Calculated properties

compound; symmetry; system; experimental value; theory; remark; result
a-Sb5Se72Te23; -; -; -; r2SCAN+rVV10; "a learned potential made the glass; this method failed its lab check; its conductivities tend to be low"; "thermal conductivity at 100 K from Allen-Feldman theory 0.130 W m⁻¹ K⁻¹; thermal conductivity at 150 K from Allen-Feldman theory 0.135 W m⁻¹ K⁻¹; thermal conductivity at 200 K from Allen-Feldman theory 0.137 W m⁻¹ K⁻¹; thermal conductivity at 250 K from Allen-Feldman theory 0.138 W m⁻¹ K⁻¹; thermal conductivity at 400 K from Allen-Feldman theory 0.139 W m⁻¹ K⁻¹; thermal conductivity at 500 K from Allen-Feldman theory 0.139 W m⁻¹ K⁻¹"
CuSe4V2; Pm; -; -; r2SCAN; -; "principal component of the electric field gradient at the copper site 1.00 ×10²¹ V/m²; η_Q(Cu) 0.88; absolute value of eQV_zz/h at the copper nucleus 5.32 MHz; maximum copper nuclear quadrupole resonance (NQR) frequency 2.99 MHz"
MgS7Y4; Cm; -; -; r2SCAN shifted to the HSE06 gap; -; "refractive index in the long-wavelength limit 2.47; electronic dielectric constant 6.08; optical constant n at 589 nm 2.62; static electronic birefringence 0.084; 589 nm birefringence 0.102; direct optical absorption onset E_onset at 1 μm⁻¹ 2.83 eV"
NdSe2; P2_1/c; -; -; r2SCAN+rVV10; -; "first-neighbor distance r(Se–Se) 2.50 Å; nearest-neighbour bond length d(Nd–Se) 2.98 Å"
rock-salt SeSr; -; (001) plane strained biaxially by -1.2%; unstrained SeSr (NaCl type, Fm-3m): band gap 3.81 eV (single crystal, 2 K, indirect, X conduction band to Gamma valence band); HSE06; -; calculated VBM–CBM gap 3.1 eV
Cs2CaH4; I4/mmm; -; -; an optimally tuned hybrid (PBE-based); -; "tuned short-range Fock exchange fraction α 42.8 %; mean-square spread of the Wannier orbital chosen for optimal tuning 2.33 Å²"
H4NiO2Br2; C2/m; -; -; HISS; -; volume 15 Å^3/atom
Ni4ScZn8; I4/mmm; -; -; r2SCAN; -; "rigidity modulus 57 GPa; Young's modulus (Y) 150 GPa"
AmCsCuS3; Cmcm; -; -; r2SCAN+rVV10; -; "principal component of the electric field gradient at the cesium site 7.34 ×10²¹ V/m²; η_Q(Cs) 0.71; absolute value of eQV_zz/h at the cesium nucleus 0.609 MHz; maximum cesium nuclear quadrupole resonance (NQR) frequency 0.124 MHz; principal component of the electric field gradient at the copper site -0.57 ×10²¹ V/m²; η_Q(Cu) 0.63"
cubic CrN(100) deposited on rhombohedral Cs2O(10-14); -; -; -; r2SCAN+rVV10; -; "shortest interfacial contact distance 2.05 Å; potential step due to the interface dipole 3.62 eV"
In4NiYb; Cmcm; -; -; r2SCAN; -; "Drude plasma frequency 4.35 eV; square root of the mean-square Fermi velocity 6.03 ×10⁵ m/s; ρλ 16.5 ×10⁻¹⁶ Ω m²; minimum plasma frequency 3.39 eV; maximum Drude plasma frequency 5.16 eV; ρ × λ (best axis) 12.2 ×10⁻¹⁶ Ω m²"
Br6CdCrK; P312; (0001) biaxial strain, ε_∥ = +1%, ε_⊥ = 0; -; r2SCAN; -; net spin moment 0.3 Bohr magnetons per atom
a-W25O75; -; Zr replacing W; -; HSE06; "this method missed its lab check; a learned potential made the glass"; 1σ site-to-site variation in the vertical trap level above E_V, charge state change -1 to -2 0.40 eV
ordered Ba0.5Sr0.5Ga; Amm2; -; -; r2SCAN; -; net spin moment 0.1 Bohr magnetons per atom
PbSSeZn; P3m1; -; -; PBEsol; -; bulk modulus B 54 GPa
In2Mg3S6; R3; -; -; r2SCAN+rVV10; -; "principal component of the electric field gradient at the magnesium site -1.22 ×10²¹ V/m²; η_Q(Mg) 0.13; absolute value of eQV_zz/h at the magnesium nucleus 5.87 MHz; maximum magnesium nuclear quadrupole resonance (NQR) frequency 1.76 MHz"
Cs5O4Pm; Pmmn; -; -; r2SCAN+rVV10; -; "effective mass of holes in the a direction 1.8 m₀; hole effective mass along the c axis 3.3 m₀; effective mass of holes in the b direction 3.5 m₀"
LaMn7O24Y8; P-1; -; -; r2SCAN+U; -; net spin moment 0.7 Bohr magnetons per atom
Ge4Ni3; R-3m; -; -; PBEsol+DMFT; -; "maximum PM-phase persistent d-shell moment 0.042 Bohr magnetons; instantaneous d-shell moment (maximum over sites) 0.995 Bohr magnetons; effective mass enhancement 1.142"
LiSrBO3; P21/c; at 600 K; -; r2SCAN; -; "frequency at 50% cumulative lattice thermal conductivity for 100 nm grains 63 1/cm; frequency at 90% cumulative lattice thermal conductivity for 100 nm grains 137 1/cm"
Ni3Zn2Zr (10-10) surface; P-3m1; t_film = 10.8 Å; -; r2SCAN; -; density of electronic states g(E) within roughly 0.2 eV on either side of the Fermi level 0.612 states/eV per atom
Hf2Sn; I4/mmm; -; -; r2SCAN; -; softest optical mode frequency at q = 0 (negative if unstable) 146.3 1/cm
AgNCO; Cmcm; Zn substituting for Ag, 8.33% Zn; undoped AgNCO (Cmcm): optical gap 4.0 eV (optical); vdW-DF; -; "calculated maximum gap around the Fermi energy 1.633 eV; calculated HOMO-LUMO gap 0.000 eV"
Mg4N2S; Cmcm; -; -; r2SCAN; -; "formation energy relative to the convex hull 103 meV/atom; E_coh 3.80 eV per atom; D_calc 2.82 g/cm^3"